DFT results

[GW (G₀W₀@r2SCAN)] ZnSn4Se2Te3 (space group R3m, No. 160): computed E_g^dir = 0.839 eV
[DD-r2SCANH] Mg3BN3 (magnesium boron nitride) (space group P4/mmm, No. 123), ε_[001] = +1.2%, uniaxial: computed E_g^dir = 2.292 eV
[evGW0@r2SCAN] Zn4Te2SSe (space group Cm, No. 8): computed E_g^dir = 2.199 eV
[DFT (PBEsol)] SnLa2PbO6 (space group R3, No. 146): computed E_g^dir = 2.749 eV
[TASK] SnCs2Cl2I2 (space group I4/mmm, No. 139): computed E_g^dir = 2.507 eV [expt.: optical gap = 2.62 eV (powder, diffuse reflectance)]
[HSE06 hybrid DFT] AgAlS2 (silver aluminium sulfide) (space group R-3m, No. 166): computed E_g^dir = 3.203 eV [expt.: AgAlS2 (I-42d): band gap = 3.19 eV (the energy of the direct band-edge exciton, at 300 K, by thermoreflectance spectroscopy, on a single crystal)]
[HISS] PtSnS2Se2 (space group P-3m1, No. 164), +2% (0001) biaxial strain: computed E_g^dir = 1.694 eV
[DD-r2SCANH] C18H14N2S4 (space group P21/c, No. 14), under biaxial strain of +1% in the (100) plane, other dimensions fixed: computed E_g^dir = 4.106 eV
[HISS+SOC] ZnCd4S4Te(11-20) (space group R3m, No. 160), d_slab = 6.2 Å: computed E_g^dir = 2.702 eV
[HSE06@PBE] Na2KSb (space group Fm-3m, No. 225), -0.8% (001) biaxial strain: computed E_g^dir = 1.480 eV [expt.: unstrained Na2KSb (Fm-3m): band gap = 1.0 eV]
[evGW0@r2SCAN] C51H33Cl3O4S4 (space group P1, No. 1): computed E_g^dir = 5.105 eV
[HSE06 hybrid DFT] Zn2Rb2OSe2 (space group C2/m, No. 12): computed E_g^dir = 3.033 eV
[r2SCAN+D3(BJ)] SeBr3 (space group Cm, No. 8), under an applied pressure of 3 GPa: computed E_g^dir = 1.591 eV
[HSE06 hybrid DFT] Fr2CdH4 (space group I4/mmm), +1.8% shear strain between [001] and [110]: computed E_g^dir = 2.582 eV, energy difference ΔE with respect to the unstrained lattice = 0.109 meV per atom, shear stress component = 0.103 GPa
[PBEsol0] KLiTe (space group P63/mmc): computed E_g^dir = 3.490 eV
[HSEsol] C3H12GaN (space group R3m, No. 160), under an applied pressure of 8 GPa: computed E_g^dir = 6.647 eV